Task: estimate the r2SCAN meta-GGA result for (TiO2)0.621(Nb2O5)0.149(WO3)0.23 glass (remark: a learned potential made the glass).
Answer: ε(0) 21.626

Task: estimate the r2SCAN meta-GGA result for Ni21Ge2B6 (Fm-3m).
Answer: magnetic polarization J 0.055 T and spin polarization of the density of states at the Fermi level -16 %

Q: What does r2SCAN meta-GGA give for Ta3Nb2W3 (Immm)?
A: The interband imaginary permittivity ε″ at 0.5 eV is 71, the interband imaginary permittivity ε″ at 0.75 eV is 48, the interband imaginary permittivity ε″ at 1 eV is 21, the interband imaginary permittivity ε″ at 1.25 eV is 17, the interband imaginary permittivity ε″ at 1.5 eV is 18 and the interband imaginary permittivity ε″ at 2 eV is 21.

Q: What does r2SCAN meta-GGA give for W3Mo4C5 (P-6m2)?
A: The V/N is 11 Å³/atom.

Task: estimate the PBEsol+D3(BJ) result for the K2NiF4-type dicalcium silicate (100) surface (3.6 Å slab).
Answer: computed energy band gap 3.0 eV

Task: estimate the DFT (PBEsol) result for O_N (site 1 of 2) in Zr4AlN3 (P6_3/mmc) (on 1 of 18 sublattice sites).
Answer: D(E) averaged from about 0.4 eV below to about 0.4 eV above EF 0.295 states/eV per atom

Q: What does DFT (PBEsol) give for FeSnPb (Ima2) (AFM, alternating (110) planes)?
A: The D(E) averaged from about 0.4 eV below to about 0.4 eV above EF is 0.938 states/eV per atom, the maximum site-projected spin moment is 2.087 Bohr magnetons and the relative energy vs. the run started from ferromagnetic order is 92.08 meV per Fe atom.

Q: What does r2SCAN meta-GGA give for Sr7MgRu8F48 (P1) (remark: the magnetic order is undecided)?
A: The net magnetic moment μ is 0.1 μB per atom.

Q: What does r2SCAN meta-GGA give for La3Ga (Pm-3m)?
A: The shear modulus is 16.8 GPa, the Young modulus is 44.4 GPa, the Poisson's ratio is 0.32, the crystallographic density Dx is 6.73 g/cm^3, the inverse volume compressibility is 41.2 GPa and the elastic anisotropy (universal index) is 0.48.

Q: What does r2SCAN meta-GGA give for Ni2Pt (C2/m)?
A: The V/N is 12 Å³/atom.

Task: estimate the r2SCAN meta-GGA result for ZrNbCr (Imma).
Answer: ρλ along the worst axis 24.4 ×10⁻¹⁶ Ω m²

In the lab, Ni3Si (Pm-3m) shows a Young's modulus of 139.3 GPa.
Task: estimate the MACE-MPA-0 (machine-learned potential) result for trinickel silicide (Pm-3m).
Answer: G_Hill 96.77 GPa, Hill-averaged Young's modulus 251.7 GPa, elastic modulus C11 292.1 GPa, elastic modulus C12 169.1 GPa, elastic modulus C44 131.2 GPa and Poisson's ratio (Voigt–Reuss–Hill average) 0.300

Q: What does r2SCAN+rVV10 give for Ba2InAsS5 (Cmc2_1)?
A: The average atomic basin volume of barium from Bader analysis is 25.7 Å³, the average atomic basin volume of arsenic from Bader analysis is 17.3 Å³, the average atomic basin volume of indium from Bader analysis is 17.9 Å³ and the average atomic basin volume of sulfur from Bader analysis is 29.0 Å³.

Task: estimate the HSE06 hybrid DFT result for the iridium pernitride (010) surface (P2_1/c) (9.8 Å slab) (remark: doubtful: the k-mesh, or the interpolation on it, may be too coarse).
Answer: vacuum work function 4.8 eV

In the lab, GeSe2 (P21/c) shows a band gap of 2.74 eV (at an unstated temperature).
Q: What does GW (G0W0 from r2SCAN) give for cristobalite-like germanium diselenide (I-42d)?
A: The computed energy band gap is 2.8 eV.

Task: estimate the an estimate of Ce³⁺'s light (PBEsol ΔSCF and a learned potential's force constants) result for Cs3LaI6 (P4_2/m).
Answer: predicted Stokes shift ΔS of the Ce³⁺ activator 0.14 eV and predicted full width at half maximum of each of the two Ce³⁺ emission sub-bands at room temperature 141 meV